According to r2SCAN, trigonal cobalt nickel beryllium silicide (CoNi2BeSi2) (P-3m1, No. 164) has a formation energy of -0.44 eV/atom. According to PBEsol, rock-salt zirconium(III) nitride (Fm-3m, No. 225) (ε_[110] = +1.5%, uniaxial) has an electron-phonon coupling constant λ of 0.701 and an electrons' mean free path at 300 K of 5.931 nm. In experiments on unstrained ZrN (Fm-3m), the electron–phonon coupling constant is 0.627 (by McMillan's formula from the critical temperature).